First-principles data

AlBP₂ (R3m, #160), +3.6% shear strain between [1-100] and [0001] by B3LYP → computed smallest direct gap 2.855 eV
Cu2InGaTe4 (I-4), +0.75% biaxial strain in the (110) plane by r2SCAN+SOC → computed smallest direct gap 0.345 eV [measured: Cu2InGaTe4 (alloy, I-42d): band gap 1.27 eV (film, optical absorption)]
Mg₃CrO₆ (R3, #146) by r2SCAN → computed smallest direct gap 1.051 eV
Ga3Al5Sb7As (R3m) by LDA (remark: doubtful: the gap is so narrow that the bands may be crossed or inverted) → computed smallest direct gap 0.124 eV
Ga₇AlTeSe₇ (P3m1, #156) by MN12-SX → computed smallest direct gap 1.472 eV
NaAgO₂ (Cmcm, #63) by r2SCAN → computed smallest direct gap 1.226 eV
Cs2YbCl4 (I4/mmm) by AM05 (remark: 4f levels left out) → computed smallest direct gap 5.244 eV
Ca₃N₂ (P-3m1, #164), -2.4% biaxial strain in the (10-10) plane by TPSSh → computed smallest direct gap 2.609 eV, energy relative to the unstrained cell 2.729 meV/atom, mean in-plane stress, positive in tension -0.949 GPa [measured: unstrained Ca3N2 (α, anti-bixbyite, Ia-3): band gap 1.55 eV]
SnGa₄S₇ (Pc, #7), +2% biaxial strain in the (001) plane, other dimensions held by GLLB-SC → computed smallest direct gap 3.526 eV [measured: unstrained SnGa4S7 (Pc): band gap 3.1 eV]
Ga₄SiC₄ (P6₃mc, #186), on the lattice of Al4SiC4 by HSE06 → computed smallest direct gap 3.199 eV
Cd₃ZnS₃Te (R3m, #160) by HSE06 → computed smallest direct gap 1.722 eV
TiSn₂S₃Se₃ (R3, #146), +2% uniaxial strain along [11-20] by PBEsol0 → computed smallest direct gap 1.893 eV